First-principles data

Within PBEsol+DMFT, La3Ag2NiGa3 [P-62m] is found to have an electronic heat capacity coefficient of 16.443 mJ/(mol K²).
Within PBEsol+DMFT, MgTiAuCu intermetallic [F-43m] is found to have an electronic heat capacity coefficient of 6.484 mJ/(mol K²).
BaScNi2Si2 (barium scandium nickel silicide) [P4mm] was studied in PBEsol+DMFT, where its electronic heat capacity coefficient equals 10.830 mJ/(mol K²).
Ba2CuO4 (barium copper oxide) [Fmmm] was studied in PBEsol+DMFT, where its electronic heat capacity coefficient equals 2.415 mJ/(mol K²).
Within PBEsol+DMFT, Ta2W4Ti intermetallic [R-3m] is found to have an electronic heat capacity coefficient of 18.459 mJ/(mol K²).
Within PBEsol+DMFT, AgNiP [P4/nmm] is found to have an electronic heat capacity coefficient of 5.505 mJ/(mol K²).
CrMo2Os6Si3 [Immm] was studied in PBEsol+DMFT, where its electronic heat capacity coefficient equals 29.82 mJ/(mol K²).
Within PBEsol+DMFT, B1 NbC (-1.6% isotropic strain within the (110) plane) is found to have an electronic heat capacity coefficient of 1.770 mJ/(mol K²). When unstrained NbC (Fm-3m) is measured, the Sommerfeld coefficient is 2.6 mJ/(mol K²) (low-temperature specific heat).
Within PBEsol+DMFT, the (010) facet of YPdGa2 intermetallic [Cmcm] (10.0 Å thin film) is found to have an electronic heat capacity coefficient of 5.204 mJ/(mol K²).
LaTiO3 (lanthanum titanium oxide) [Imma] (constrained to the LaGaO3 lattice) was studied in PBEsol+DMFT, where its electronic heat capacity coefficient equals 8.195 mJ/(mol K²).
Within PBEsol+DMFT, Mo6Ni7 [R-3m] is found to have an electronic heat capacity coefficient of 54.52 mJ/(mol K²).
Within PBEsol+DMFT, LuCoC2 (lutetium cobalt carbide) [Amm2] (under +2.25% shear between [001] and [010]) is found to have an electronic heat capacity coefficient of 4.904 mJ/(mol K²). Experimentally, LuCoC2 (Amm2) has a Sommerfeld coefficient of 5.92 mJ/(mol K²) (from 1.7 to 7.7 K, from the heat capacity, on a single crystal).